First-principles data

- TaNbO5 (space group Pnma): hybrid DFT (HSE06) ε_∞ 3.74, refr. index 1.93, birefringence δ 0.036, optical reflectivity at photon energies below E_g 0.101, electronic contribution to the polarizability 14.3 Å³ per formula unit
- C16H12N6Pd (space group P2_1/c): r2SCAN+rVV10 E_hull 231 meV atom⁻¹, E_coh 5.22 eV atom⁻¹, calculated density 1.90 g/cm^3
- amorphous Sb21As10Se69: r2SCAN+rVV10 mass density (ρ) 4.864 g/cm^3, average bond distance 2.545 Å, formation energy per atom (E_form) -0.076 eV atom⁻¹
- Th5AsS4 (space group Immm), (010) face: DFT (r2SCAN) surface energy 0.85 J m⁻²
- LaTiTa3O11 (space group C2): DFT (r2SCAN) occupation n_5d per Ta atom 2.3, centre of gravity of the occupied Ta 5d states with respect to the top of the valence band -3.85 eV, occupation n_2p per O atom 4.9, centre of gravity of the occupied O 2p states with respect to the top of the valence band -2.44 eV
- K2EuGeSe5 (space group P2_1/c): DFT (PBE) (remark: it relaxed far from the starting structure) mean atomic volume 30.0 A^3/atom [experimental value: volume 29.22 Å³/atom (167 K, diffraction)]
- Sc11Cu4Al9 (space group Cmmm): DFT (r2SCAN) bulk modulus B_0 88 GPa
- Ca6Sn2ON (space group Fm-3m): DFT (r2SCAN) λ 0.22, share of the total EPC constant due to the three lowest-frequency phonon branches 24 %, SC transition temperature (Tc) 0.00 K, T_c^aniso 0.00 K, renormalized Sommerfeld coefficient γ_0(1 + λ_ep) 13 mJ/(K² mol of formula units), DOS at E_F summed over both spin channels 0.47 per eV per atom
- ZnBe2S3 (space group Fdd2), Cr_Zn: r2SCAN with HSE06 band edges no-phonon line energy for hole trapping by the defect in charge state -1 2.75 eV, reorganisation energy λ for hole capture by a centre of charge -1 0.28 eV, mean phonon energy E_ph for capture of a hole by the -1 charge state 58 meV, lower bound on the Huang–Rhys factor S for hole capture in charge state -1 4.9, classical NMP hole-capture barrier (initial charge state -1) 5.42 eV, PL band maximum ħω_max for radiative capture of a VBM hole in charge state -1 2.47 eV
- Mg4PtCu (space group I422): DFT (r2SCAN) free-carrier plasma energy without interband screening 6.13 eV, minimum Drude plasma frequency over polarization directions 5.08 eV, energy of the lowest-lying plasmon 10.15 eV, negative of the ratio of the real to the imaginary part of the permittivity at 633 nm 1.2, total solar absorptance of an opaque surface 23 %, light transmittance τ_v of a 10 nm layer 29 %
- LaYSe3 (space group Pnma): r2SCAN+rVV10 shifted to the HSE06 gap calculated onset energy in excess of the band gap E_g 0.79 eV, photon energy hν at the 10 per micron onset of direct absorption 2.68 eV, absorption coefficient at 589 nm from direct transitions 1.4 per μm, ideal solar cell efficiency for a 0.5 μm thick absorber with direct absorption only 15.6 %
- Pt3Cu2Zn4 (space group C2/m): DFT (r2SCAN) ΔE_f -0.40 eV atom⁻¹